| formula | space group | system | functional | remark | result | expt. |
|---|---|---|---|---|---|---|
| Li5Sr2Mg2O2F9 | P4mm | - | r2SCAN, harmonic | - | S_vib(298 K, r2SCAN) 402 J/(mol K); highest zone-centre mode frequency from r²SCAN, neglecting LO–TO splitting 682 1/cm; lowest zone-centre optical mode frequency calculated with r2SCAN (negative if imaginary) 23 1/cm; vibrational zero-point energy at the r²SCAN level 57.0 meV per atom; highest frequency in the r²SCAN phonon dispersion 741 1/cm; lowest phonon frequency at cell-doubling wave vectors from r2SCAN (negative values denote imaginary modes) 12 1/cm | - |
| melt-quenched amorphous Se₇₅Ge₁₆S₉ | - | - | r2SCAN+rVV10 | a learned potential made the glass | lattice vibrational entropy at 300 K 4.94 k_B per atom; phonon zero-point energy 28.4 meV per atom | - |
| V2CS2 | R-3m | - | r2SCAN+rVV10 | - | ΔE_hull 187 meV per atom; E_coh 5.63 eV atom⁻¹; N(E_F) 0.31 per eV per atom; unrenormalised electronic heat capacity coefficient 3.70 mJ/(mol K²); density ρ 4.32 g/cm³ | - |
| Ni₃FeGe | C2/c | - | r2SCAN meta-GGA | - | ΔE_hull 41 meV per atom; E_coh 4.66 eV atom⁻¹; N(E_F) 0.46 per eV per atom; unrenormalised electronic heat capacity coefficient 5.45 mJ/(mol K²); density ρ 8.89 g/cm³ | - |
| melt-quenched amorphous HfO₂-Ga₂O₃-ZrO₂ (molar ratio 77.5:15.6:6.9) | - | - | r2SCAN+rVV10 | a learned potential made the glass | lattice vibrational entropy at 300 K 2.42 k_B per atom; phonon zero-point energy 68.2 meV per atom | - |
| Al₂PtCo | R3 | - | PBEsol+DMFT | - | Sommerfeld coefficient γ 9.016 mJ/(mol K²) | - |
| SmTa26C27 | P-3m1 | - | r2SCAN, quasi-harmonic to first order, at constant pressure, with the electrons' part, if any | - | r2SCAN-calculated heat capacity Cp at 300 K 1031 J/(mol K) | - |
| AlPdLa | Pnma | - | r2SCAN meta-GGA | - | ΔE_hull 0.0 meV per atom; E_coh 4.71 eV atom⁻¹; N(E_F) 0.30 per eV per atom; unrenormalised electronic heat capacity coefficient 2.16 mJ/(mol K²); density ρ 6.85 g/cm³ | - |
| melt-quenched amorphous Nb₂O₅-TiO₂-SiO₂ (molar ratio 30.7:49.7:19.6) | - | - | r2SCAN+rVV10 | a learned potential made the glass | lattice vibrational entropy at 300 K 2.16 k_B per atom; phonon zero-point energy 77.6 meV per atom | - |
| SrCoAs2O7 | P21/c | - | r2SCAN+U | - | vib. entropy (50 K) 18 J/(mol K); vib. entropy (100 K) 64 J/(mol K); vib. entropy (200 K) 154 J/(mol K); vib. entropy (298 K) 228 J/(mol K); vib. entropy (600 K) 388 J/(mol K); vib. entropy (1000 K) 520 J/(mol K) | - |
| ZnPdRh₂Sc₄ | R3̄m | - | r2SCAN meta-GGA | - | ΔE_hull 29 meV per atom; E_coh 4.91 eV atom⁻¹; N(E_F) 0.55 per eV per atom; unrenormalised electronic heat capacity coefficient 10.32 mJ/(mol K²); density ρ 6.68 g/cm³ | - |
| IrSb2 | P21/c | element: Sb | r2SCAN+rVV10, harmonic, at constant volume | - | harmonic heat capacity at 298 K by r2SCAN 71.1 J/(mol K) | - |
| CoNi2 | Fmmm | - | PBEsol+DMFT | - | Sommerfeld coefficient γ 75.00 mJ/(mol K²) | - |
| In₂PdHf₆ | P6̄2m | - | r2SCAN meta-GGA | - | ΔE_hull 17 meV per atom; E_coh 5.53 eV atom⁻¹; N(E_F) 0.71 per eV per atom; unrenormalised electronic heat capacity coefficient 15.12 mJ/(mol K²); density ρ 12.17 g/cm³; formation energy E_f calculated with spin–orbit coupling (SOC) -0.305 eV atom⁻¹ | - |
| AlTb₂Ge₃ | Pnma | - | r2SCAN meta-GGA | - | ΔE_hull 3 meV per atom; N(E_F) 0.36 per eV per atom; unrenormalised electronic heat capacity coefficient 5.04 mJ/(mol K²); density ρ 7.37 g/cm³ | - |
| BaPdIrO6 | P312 | - | r2SCAN meta-GGA | - | vib. entropy (50 K) 21.6 J/(mol K); vib. entropy (100 K) 58.5 J/(mol K); vib. entropy (200 K) 130.5 J/(mol K); vib. entropy (298 K) 190.8 J/(mol K); vib. entropy (600 K) 325.8 J/(mol K); vib. entropy (1000 K) 434.7 J/(mol K) | - |
| WRuNi2 | P4/mmm | - | PBEsol+DMFT | - | Sommerfeld coefficient γ 7.260 mJ/(mol K²) | - |
| Ru₅V₃ | Pbam | - | r2SCAN meta-GGA | - | ΔE_hull 0.0 meV per atom; E_coh 5.98 eV atom⁻¹; N(E_F) 0.37 per eV per atom; unrenormalised electronic heat capacity coefficient 6.88 mJ/(mol K²); density ρ 10.16 g/cm³ | - |
| Er₂SrO₄ | Pnma | - | r2SCAN meta-GGA | - | vib. entropy (50 K) 12.6 J/(mol K); vib. entropy (100 K) 46.2 J/(mol K); vib. entropy (200 K) 112.7 J/(mol K); vib. entropy (298 K) 166.6 J/(mol K); vib. entropy (600 K) 277.2 J/(mol K); vib. entropy (1000 K) 364.0 J/(mol K) | - |
| InRh₄Sb₃ | Pm | - | r2SCAN meta-GGA | - | ΔE_hull 0.0 meV per atom; E_coh 4.51 eV atom⁻¹; N(E_F) 0.19 per eV per atom; unrenormalised electronic heat capacity coefficient 3.52 mJ/(mol K²); density ρ 9.95 g/cm³; formation energy E_f calculated with spin–orbit coupling (SOC) -0.529 eV atom⁻¹ | - |
| melt-quenched amorphous Hf₀.₇₁Al₀.₂₉O₁.₁₃N₀.₄₈ | - | - | r2SCAN+rVV10 | a learned potential made the glass | lattice vibrational entropy at 300 K 2.24 k_B per atom; phonon zero-point energy 73.8 meV per atom | - |
| AlZnIr₂ | Fm3̄m | - | r2SCAN meta-GGA | - | ΔE_hull 8 meV per atom; E_coh 5.50 eV atom⁻¹; N(E_F) 0.22 per eV per atom; unrenormalised electronic heat capacity coefficient 2.08 mJ/(mol K²); density ρ 14.73 g/cm³; formation energy E_f calculated with spin–orbit coupling (SOC) -0.645 eV atom⁻¹ | - |
| Mg₂CaSb₂ | P3̄m1 | under an applied pressure of 4 GPa | GGA-PBEsol | - | 298.15 K entropy 167.95 J/(mol K) | - |
| Zn₃Mg₄Ca₂ | C2/m | - | r2SCAN meta-GGA | - | ΔE_hull 101 meV per atom; E_coh 1.80 eV atom⁻¹; N(E_F) 0.38 per eV per atom; unrenormalised electronic heat capacity coefficient 8.01 mJ/(mol K²); density ρ 2.99 g/cm³ | - |
| ScZn2Ge | P4/mmm | - | r2SCAN meta-GGA | - | ΔE_hull 37 meV per atom; E_coh 3.15 eV atom⁻¹; N(E_F) 0.26 per eV per atom; unrenormalised electronic heat capacity coefficient 2.44 mJ/(mol K²); density ρ 6.32 g/cm³ | - |
| TiHf₂N₂ | R3̄m | +3.38% [0001]/[11̄00] shear strain | PBEsol+DMFT | - | Sommerfeld coefficient γ 4.175 mJ/(mol K²) | - |
| Au₆Cu₂Mg | C2/m | - | r2SCAN meta-GGA | - | ΔE_hull 43 meV per atom; E_coh 3.50 eV atom⁻¹; N(E_F) 0.26 per eV per atom; unrenormalised electronic heat capacity coefficient 5.40 mJ/(mol K²); density ρ 15.22 g/cm³; formation energy E_f calculated with spin–orbit coupling (SOC) -0.175 eV atom⁻¹ | - |
| Zn₅IrMg₆ | P2/m | - | r2SCAN meta-GGA | - | ΔE_hull 73 meV per atom; E_coh 2.23 eV atom⁻¹; N(E_F) 0.28 per eV per atom; unrenormalised electronic heat capacity coefficient 8.0 mJ/(mol K²); density ρ 5.52 g/cm³; formation energy E_f calculated with spin–orbit coupling (SOC) -0.160 eV atom⁻¹ | - |
| Ag₅Pd₃ | Cmmm | - | r2SCAN meta-GGA | - | ΔE_hull 4 meV per atom; E_coh 3.40 eV atom⁻¹; N(E_F) 0.28 per eV per atom; unrenormalised electronic heat capacity coefficient 5.28 mJ/(mol K²); density ρ 10.94 g/cm³ | - |
| PuPO4 | P21/c | - | r2SCAN meta-GGA | - | vib. entropy (50 K) 10.2 J/(mol K); vib. entropy (100 K) 33.6 J/(mol K); vib. entropy (200 K) 78.6 J/(mol K); vib. entropy (298 K) 114.6 J/(mol K); vib. entropy (600 K) 196.8 J/(mol K); vib. entropy (1000 K) 267.0 J/(mol K) | - |
| VCdCuO₄ | Cmcm | - | r2SCAN meta-GGA | - | vib. entropy (50 K) 21.0 J/(mol K); vib. entropy (100 K) 58.1 J/(mol K); vib. entropy (200 K) 123.9 J/(mol K); vib. entropy (298 K) 174.3 J/(mol K); vib. entropy (600 K) 280.7 J/(mol K); vib. entropy (1000 K) 365.4 J/(mol K) | - |
| Ca2InN | Cmcm | - | r2SCAN with the coupling to phonons | - | γ (r2SCAN) 5.22 mJ/(mol K²) | Sommerfeld coefficient = 4.24 mJ/(mol K²) (below 1.2 K, from the heat capacity, on a polycrystal) |